DFT results

In₂ZrF₆ (indium zirconium fluoride) in No. 12, uniaxially strained by +1% along [100]
functional: r²SCAN
remark: doubtful: the cell may not be fully relaxed
cell parameter along the c axis: 7.092 Å
crystal density: 4.109 g/cc
mean ε_trans: -0.038 %

TiRuIrIn in F-43m
functional: HSE06
computed bandgap: 0.24 eV

barium tetratitanate (BaTi₄O₉) in No. 59, Mn substituting for Ti, Wyck. 4e, frac. coords [0.25, 0.63, 0.25]
functional: r2SCAN with HSE06 band edges
remark: further charges may be stable
PL band width W(300 K) for hole capture by the -1 state: 0.70 eV

intermetallic In₆Bi in No. 148
functional: r²SCAN
absorption cross section per unit volume of a small sphere in water from 400 to 700 nm: 5.6 μm²/μm³
absorption cross section per unit volume of a small sphere in water from 700 to 1350 nm: 1.5 μm²/μm³

MnGa4 in Im-3m, at 8 GPa
functional: r²SCAN
cell length a: 5.434 Å
crystal density: 6.910 g/cc
⟨dNN⟩: 2.353 Å
minimum first-shell distance around Ga: 2.353 Å
largest Ga–ligand distance in the first coordination shell: 2.353 Å
volume strain εV: -7.239 %
expt.: MnGa4 (cubic PtHg4 type, Im-3m) at ambient pressure: a = 5.596 Å (300 K, powder X-ray diffraction)

SnSiO3 in P2/c
functional: r²SCAN
lattice vibrational free energy at 50 K: 80 meV/atom
lattice vibrational free energy at 100 K: 77 meV/atom
lattice vibrational free energy at 200 K: 67 meV/atom
lattice vibrational free energy at 298 K: 49 meV/atom
lattice vibrational free energy at 600 K: -37 meV/atom
lattice vibrational free energy at 1000 K: -205 meV/atom

V₄O₃F₉ in No. 1
functional: r2SCAN+U
maximum integrated spin magnetization within an atomic sphere: 1.37 μ_B

chalcopyrite copper gallium selenide
functional: r2SCAN+rVV10
heat of formation: -0.56 eV atom⁻¹
expt.: formation enthalpy -316.6 kJ/mol